| formula | symmetry | functional | remark | result | expt. |
|---|---|---|---|---|---|
| orthorhombic MnNaO$_4$V | #62 | DFT-HSE06 | - | maximum magnitude of the atomic-sphere moment μ(Mn) 4.16 Bohr magnetons | - |
| monoclinic CuF$_8$HgLi$_2$ | #12 | DFT-HSE06 | - | maximum magnitude of the atomic-sphere moment μ(Hg) 0.35 Bohr magnetons; maximum magnitude of the atomic-sphere moment μ(F) 0.16 Bohr magnetons | - |
| Fe5O7 | Cm | DFT-HSE06 | - | maximum magnitude of the atomic-sphere moment μ(Fe) 3.98 Bohr magnetons; maximum magnitude of the atomic-sphere moment μ(O) 0.18 Bohr magnetons | - |
| monoclinic MnO$_6$Sr$_2$W | #14 | DFT-HSE06 | - | maximum magnitude of the atomic-sphere moment μ(Mn) 4.22 Bohr magnetons | ordered moment = 4.54 μB (for Mn, 2.4 K, neutron powder diffraction) |
| monoclinic Au$_2$O$_{16}$S$_4$Y | #12 | DFT-HSE06 | - | maximum magnitude of the atomic-sphere moment μ(Au) 0.55 Bohr magnetons | - |
| ferrosilite (iron(II) metasilicate) | #61 | DFT-HSE06 | - | maximum magnitude of the atomic-sphere moment μ(Fe) 3.49 Bohr magnetons | - |
| perovskite O$_3$SmTi | - | DFT-HSE06 | 4f moments left out | maximum magnitude of the atomic-sphere moment μ(Ti) 0.68 Bohr magnetons | - |
| trigonal Ba$_8$Nb$_7$O$_{24}$ | #156 | DFT-HSE06 | - | maximum magnitude of the atomic-sphere moment μ(Nb) 0.28 Bohr magnetons | - |
| rhombohedral Br$_6$CrLi$_2$Tl | #146 | DFT-HSE06 | - | maximum magnitude of the atomic-sphere moment μ(Cr) 2.94 Bohr magnetons | - |
| SrCoF4 | Ama2 | DFT-HSE06 | - | maximum magnitude of the atomic-sphere moment μ(Co) 2.61 Bohr magnetons | - |
| trigonal Cl$_6$CoNiRb | #149 | DFT-HSE06 | - | maximum magnitude of the atomic-sphere moment μ(Ni) 1.69 Bohr magnetons | - |
| trigonal AgBr$_6$MnTl | #149 | DFT-HSE06 | - | maximum magnitude of the atomic-sphere moment μ(Mn) 4.55 Bohr magnetons | - |
| monoclinic Ca$_2$Fe$_2$GaLaO$_8$ | #6 | DFT-HSE06 | - | maximum magnitude of the atomic-sphere moment μ(Fe) 3.96 Bohr magnetons; maximum magnitude of the atomic-sphere moment μ(O) 0.18 Bohr magnetons | - |
| monoclinic CaCo$_2$La$_3$O$_8$ | #8 | DFT-HSE06 | - | maximum magnitude of the atomic-sphere moment μ(Co) 2.48 Bohr magnetons | - |
| cubic Ba$_2$MnO$_6$Po | #225 | DFT-HSE06 | - | maximum magnitude of the atomic-sphere moment μ(Mn) 2.82 Bohr magnetons | - |
| Fe3V(PO4)4 | Pm | DFT-HSE06 | - | maximum magnitude of the atomic-sphere moment μ(Fe) 4.01 Bohr magnetons; maximum magnitude of the atomic-sphere moment μ(V) 1.50 Bohr magnetons | - |